amorphous TaWOx (Ta:W = 85:15) / r²SCAN+rVV10 (remark: a learned potential made the glass) / density (d) 6.900 g/cm3 / Young's modulus E 76.677 GPa / average cation coordination 5.473 / average nearest-neighbor bond length 1.933 angstrom / per-atom formation energy -2.886 eV atom⁻¹
CsSn5Cl11 (C2/m) / r²SCAN+rVV10 / energy above the convex hull 66 meV atom⁻¹ / cohesive energy of the solid 3.22 eV atom⁻¹ / theoretical density 3.69 g/cm3 / formation energy with SOC -1.298 eV atom⁻¹
Am5As2O10Cl (C2/m) / r²SCAN shifted to the HSE06 gap / refractive index approximately perpendicular to (001) at a wavelength of 589 nm 2.12 / n(589 nm) at 5° from the a axis 2.19 / refractive index at 589 nm for light polarized along b 2.25
Ag3TaS4 (P-43m), Ag vacancy, in the growth that favours it most / r²SCAN+rVV10 with HSE06 band edges / formation energy (EF = Eg/2) 0.15 eV
LiBaSbCl6 (P312) / HSE06 / calculated minimum direct band gap 4.18 eV / calculated fundamental gap including spin–orbit effects 3.83 eV / calculated minimum direct band gap with spin-orbit coupling 3.88 eV
CaIn2O4 (R-3m) / LDA / calculated smallest direct gap 0.696 eV [experiment: CaIn2O4 (orthorhombic, Pnma): band gap = 3.88 eV (powder, diffuse reflectance)]
BaAg8Zn4 (I4/mmm) / r²SCAN / ρλ along the worst axis 13.5 ×10⁻¹⁶ Ω m²
KV6O11 (No. 4) / r²SCAN+U / formation enthalpy -2.49 eV atom⁻¹
RbPuH2Br8 (No. 2) / r²SCAN+rVV10 / energy above the convex hull 44 meV atom⁻¹ / cohesive energy of the solid 2.82 eV atom⁻¹ / theoretical density 4.50 g/cm3 / formation energy with SOC -1.083 eV atom⁻¹
CaNbVIr2 (No. 119), iridium-193 Mössbauer spectra / r²SCAN / isomer shift at Ir nuclei with respect to a metallic Ir absorber 2.93 mm/s
Te0.938Se0.062O3 (No. 167), random substitutional alloy / HSE06 / calculated VBM–CBM gap 2.80 eV
epsilon-In2S3, Sn-for-In substitution, under the most favorable growth conditions for the defect / r²SCAN with HSE06 band edges / formation energy (EF = Eg/2) -0.57 eV
BaPd2Zn3 (No. 63) / r²SCAN / shear modulus 24.1 GPa / elastic modulus 65.5 GPa / Poisson ratio 0.36 / theoretical density 7.59 g/cm3 / bulk modulus 74.6 GPa / Ranganathan–Ostoja-Starzewski anisotropy index 0.73
cubic Cu3N, N vacancy / HSE06 / (+/0) thermodynamic transition level above the valence band edge 0.85 eV / (+/0) thermodynamic transition level below the conduction band edge 0.02 eV
Th4GeAsS2 (No. 10) / r²SCAN+rVV10 / DOS at the Fermi level 0.57 per eV per atom
Sr3Sn2 (No. 127) / r²SCAN / ρλ along the worst axis 88.9 ×10⁻¹⁶ Ω m² / spin polarisation of the current -3 %
Ca3SnTe4 (No. 65) / r²SCAN+rVV10 shifted to the HSE06 gap / calculated blueshift of the absorption onset from the bandgap 0.18 eV / direct absorption edge (α = 10 μm⁻¹) 2.77 eV / optical absorption coefficient for vertical transitions at a wavelength of 589 nm 0.00 per μm / η_max of an ideal 0.5 μm thick solar cell (direct transitions only) 13.0 %
Cd3(CO3)(SeO3)(OH)2 (No. 62) / r²SCAN + SOC / r2SCAN band gap with spin-orbit coupling 3.77 eV
Ge6S2Te3Se (No. 8) / PBEsol (remark: without LO-TO splitting) / top zone-centre optical mode 228 1/cm
R-3m KPrO2(10-14) on R-3c Al2O3(11-23) / r²SCAN+rVV10 / work of interfacial separation 1.97 J/m2 / shortest interfacial contact distance 1.75 angstrom / interface dipole Δ -2.21 eV
Nb4NiSi (P4/mcc) / r²SCAN / a-axis resistivity at 300 K 130 μΩ-cm / ρc(300 K) 58 μΩ-cm
LiTlCeSe3 (No. 11) / r²SCAN+rVV10 / formation enthalpy -1.36 eV atom⁻¹
BiRhS (No. 198) / r²SCAN with HSE06 band edges / p-type limit of EF − EV -0.64 eV / n-type pinning energy below the conduction band minimum -0.49 eV
Y3AsTe2 (P-3m1), +1.5% biaxial strain in the (0001) plane, other dimensions held / HSE06 / softest optical mode frequency at q = 0 (negative if unstable) 77.94 1/cm